- SrCaZnSbAs in Cmc2_1, calculated at 300 K: r2SCAN+rVV10 lattice thermal conductivity 1.9 W/(m K), isotopically pure lattice thermal conductivity 1.9 W/(m K), lattice thermal conductivity in 100 nm grains 1.4 W/(m K), lattice thermal diffusivity 1.3 mm²/s, isochoric heat capacity 1.49 MJ/(m³ K), heat capacity weighted anharmonic linewidth percent of frequency 2.3
- CuBS2 in P2_1, calculated at 300 K: r2SCAN lattice thermal conductivity (a) 2.2 W/(m K), lattice thermal conductivity (b) 2.0 W/(m K), lattice thermal conductivity (c) 2.1 W/(m K)
- HoPS in Pnma, calculated at 600 K: r2SCAN lattice thermal conductivity 3.1 W/(m K), isotopically pure lattice thermal conductivity 3.1 W/(m K), lattice thermal conductivity in 100 nm grains 2.6 W/(m K), lattice thermal diffusivity 1.5 mm²/s, isochoric heat capacity 2.06 MJ/(m³ K), heat capacity weighted anharmonic linewidth percent of frequency 2.0
- BaMn2O3 in Immm, calculated at 300 K: r2SCAN+U lattice thermal conductivity 4.9 W/(m K), isotopically pure lattice thermal conductivity 4.9 W/(m K), lattice thermal conductivity in 100 nm grains 3.4 W/(m K), lattice thermal diffusivity 1.9 mm²/s, isochoric heat capacity 2.53 MJ/(m³ K), heat capacity weighted anharmonic linewidth percent of frequency 3.4
- Sc2S3 in C2/c, at 600 K: r2SCAN lattice thermal conductivity (a) 2.4 W/(m K), lattice thermal conductivity (b) 2.5 W/(m K), lattice thermal conductivity (c) 3.0 W/(m K)
- Cu2HgSiSe4 in I-42m, at 300 K: r2SCAN lattice thermal conductivity (a) 1.5 W/(m K), lattice thermal conductivity (b) 1.5 W/(m K), lattice thermal conductivity (c) 1.1 W/(m K)
- MnPSe3 in C2/m, at 300 K: r2SCAN+rVV10 lattice thermal conductivity 3.6 W/(m K), isotopically pure lattice thermal conductivity 3.6 W/(m K), lattice thermal conductivity in 100 nm grains 2.3 W/(m K), lattice thermal diffusivity 2.2 mm²/s, isochoric heat capacity 1.61 MJ/(m³ K), heat capacity weighted anharmonic linewidth percent of frequency 1.6 [experimental value: MnPSe3 (R-3): thermal conductivity 7 W/(m K) (single crystal, in the basal plane, 295 K, steady-state heater and two thermocouples)]
- barium tungstate-II, calculated at 300 K: r2SCAN lattice thermal conductivity 1.2 W/(m K), isotopically pure lattice thermal conductivity 1.2 W/(m K), lattice thermal conductivity in 100 nm grains 1.0 W/(m K), lattice thermal diffusivity 0.54 mm²/s, isochoric heat capacity 2.14 MJ/(m³ K), heat capacity weighted anharmonic linewidth percent of frequency 2.8 [experimental value: BaWO4 (tetragonal, I41/a): thermal conductivity 3 W/(m K)]
- SrZnB2O5 in C2, calculated at 600 K: r2SCAN lattice thermal conductivity (a) 2.2 W/(m K), lattice thermal conductivity (b) 1.6 W/(m K), lattice thermal conductivity (c) 1.2 W/(m K)
- Gd5As2O10I in C2/m, calculated at 300 K: r2SCAN lattice thermal conductivity (a) 2.6 W/(m K), lattice thermal conductivity (b) 3.2 W/(m K), lattice thermal conductivity (c) 1.7 W/(m K)
- Lu2MgSe4 in Fd-3m, at 300 K: r2SCAN+rVV10 lattice thermal conductivity 5.6 W/(m K), isotopically pure lattice thermal conductivity 5.7 W/(m K), lattice thermal conductivity in 100 nm grains 2.6 W/(m K), lattice thermal diffusivity 3.7 mm²/s, isochoric heat capacity 1.49 MJ/(m³ K), heat capacity weighted anharmonic linewidth percent of frequency 1.2
- CuNiInF6 in P-31c, calculated at 300 K: r2SCAN+U lattice thermal conductivity (a) 1.3 W/(m K), lattice thermal conductivity (b) 1.3 W/(m K), lattice thermal conductivity (c) 0.89 W/(m K)
- TiRu3O8 in Immm, calculated at 600 K: r2SCAN (remark: metallic, and in good metals electrons carry most of the heat; the lattice part leaves out scattering by electrons, so may be too high) lattice thermal conductivity (a) 8.7 W/(m K), lattice thermal conductivity (b) 6.8 W/(m K), lattice thermal conductivity (c) 8.2 W/(m K)
- LaBiS3 in P21/m, at 600 K: r2SCAN+rVV10 lattice thermal conductivity (a) 0.79 W/(m K), lattice thermal conductivity (b) 1.4 W/(m K), lattice thermal conductivity (c) 1.1 W/(m K)
- calcium ferrite (CaFe2O4) in Cmcm, calculated at 300 K: r2SCAN+U lattice thermal conductivity 6.4 W/(m K), isotopically pure lattice thermal conductivity 6.4 W/(m K), lattice thermal conductivity in 100 nm grains 4.7 W/(m K), lattice thermal diffusivity 2.1 mm²/s, isochoric heat capacity 3.07 MJ/(m³ K), heat capacity weighted anharmonic linewidth percent of frequency 3.2
- Y2Ti2O5S2 in I4/mmm, at 600 K: r2SCAN lattice thermal conductivity 3.8 W/(m K), isotopically pure lattice thermal conductivity 3.8 W/(m K), lattice thermal conductivity in 100 nm grains 3.1 W/(m K), lattice thermal diffusivity 1.4 mm²/s, isochoric heat capacity 2.63 MJ/(m³ K), heat capacity weighted anharmonic linewidth percent of frequency 6.4